Simulation summary

Compound  Symmetry  Case  experimental value  Functional  Remark  Atomic volume [Å³ per atom]
W3Sn  Pm-3n  -  -  WC  -  16.6
SrMn2Sb2  P-3m1  -2% biaxial strain in the (0001) plane  -  SevenNet-l3i5 (machine-learned potential)  not the ground state  27.8
cubic Laves phase LaIr2  -  -  volume 18.92 Å³/atom (diffraction)  HSE06+D3  -  18.0
LiHg2AlSe4  I-4  -  -  HSE12+SOC  -  25.7
Hf2TiIn3  Cmmm  -  -  r²SCAN  -  20.7
Mg3Ni2Fe3GaO11  R3m  -  -  r2SCAN+U  -  10.7
Ti2V2C3  C2/m  -  -  PBEsol  -  10.6
PtCu3  Pm-3m  -  -  BLYP  -  13.6